crystal	space group	system	theory	remark	result	measured
NaAuTe (sodium gold telluride)	Pnma	-	HSE06 with spin-orbit coupling	-	difference between the direct and fundamental band gaps (HSE06+SOC) 0.06 eV; HSE06 band gap reduction due to spin-orbit coupling 0.10 eV	-
TiCo intermetallic	R-3m	-	PBEsol	doubtful: it includes the strain energy of another functional's geometry	E_form -0.4 eV per atom	TiCo (Pm-3m): formation enthalpy -82.6 kJ/mol (298 K, direct synthesis calorimetry)
SrTaN2 (strontium tantalum nitride)	P2_1/m	-	r²SCAN	-	E_form -1.2 eV per atom	-
CaTl2Pb intermetallic	P4/mmm	-	r2SCAN, for the best-conducting or the mean polarisation	-	lowest plasmon excitation energy (polarization-averaged or polarized along the best-conducting direction) 11.03 eV	-
KF (potassium fluoride)	Fm-3m	-1.5% isotropic strain within the (001) plane	PBEsol	without LO-TO splitting	highest Γ-point phonon frequency 207 cm⁻¹	unstrained KF (Fm-3m): highest zone-centre phonon 185.8 cm⁻¹
TlHCO2	Cmcm	-	HSE06	-	calculated E_gap 4.1 eV	-
NiCu3	P4/mmm	-	r²SCAN	-	E_form 0.0 eV per atom	-
NbCoGe	Pnma	-	r²SCAN	-	density 8.92 g/cm3; energy relative to the most stable decomposition products 93 meV atom⁻¹; cohesive energy (E_coh) 5.43 eV per atom; DOS(E_F) 0.27 per eV per atom	-
MgAl intermetallic	Fd-3m	lattice fixed to that of LiAl	r²SCAN	-	near-Fermi-level density of states (DOS, window half-width ≈ 0.2 eV) 0.389 states/eV per atom	-
coesite (SiO2)	-	-	r2SCAN, averaged at 300 K	-	mean hole effective mass m_h* 3.61 m_e	-
Ag2GeBr6	C2/m	-	r2SCAN+rVV10	-	V/N 27 Å^3/atom	-
Re3Te4Br	P-1	-	r2SCAN+rVV10	-	density 9.01 g/cm3; cohesive energy (E_coh) 4.67 eV per atom	-
BeH(BH4)	P21	-	PBE	-	calculated direct gap E_g^dir 4.90 eV	-
Cu3Au-type TaIr3	-	-	r²SCAN	-	magnetization M 0.0 μB per atom	-
La4Ga3	I-43d	-	a learned potential, quasi-harmonic to first order, on a structure that the potential relaxed and DFT didn't	-	direction-averaged linear CTE at 300 K (MLIP) 12.2 ppm/°C; MLIP-predicted mean CLTE, 300 K to 1000 K 12.4 ppm/°C; thermodynamic Grüneisen parameter at 300 K computed with a machine-learned interatomic potential 1.28; constant-volume temperature derivative of pressure at 300 K from a machine-learned force field 1.80 MPa/K; α_a(300 K) from a machine-learned interatomic potential 12.2 ppm/°C; coefficient of thermal expansion in the b direction at 300 K calculated with a machine learning interatomic potential 12.2 ppm/°C	-
Sc3CS2	P-3m1	-	phonons alone in PBEsol, at 300 K	-	electron MFP at 300 K 8.5 nm	-
TaNbC (tantalum niobium carbide)	P3m1	-	r²SCAN	-	elastic stiffness c13 135.1 GPa; elastic stiffness c33 488.8 GPa; elastic stiffness c44 111.6 GPa; free-carrier plasma energy averaged over all directions 3.372 eV; in-plane Drude plasma frequency 3.243 eV; Drude plasma frequency for light polarized along c 3.616 eV	-
Rb2Pb2Si4O11	C2	-	r²SCAN	without LO-TO splitting	highest Γ-point phonon frequency 1095 cm⁻¹	-
K3NaCl4 (potassium sodium chloride)	Pm-3m	-	r²SCAN	-	density 2.00 g/cm3; energy relative to the most stable decomposition products 34 meV atom⁻¹; cohesive energy (E_coh) 3.27 eV per atom	-
NaAlH4	I41/a	-	HSE06	-	calculated E_gap 5.8 eV	-
KFeTi2Se4 (potassium iron titanium selenide)	R-3m	-	r²SCAN	-	largest atomic magnetic moment 3.14 μB; saturation magnetization 0.07 T; absolute DOS spin polarization at E_F 100 %	-
Cs2I3	P4/mmm	-	HSE06	-	calculated direct gap E_g^dir 2.56 eV	-
KHf3Bi5 intermetallic	P6_3/mcm	-	r2SCAN+rVV10	-	density 11.46 g/cm3; cohesive energy (E_coh) 3.76 eV per atom; DOS(E_F) 0.37 per eV per atom	-
Cs2AgBAs2	C2/m	-	r²SCAN	-	density 4.18 g/cm3; energy relative to the most stable decomposition products 200 meV atom⁻¹; cohesive energy (E_coh) 2.95 eV per atom	-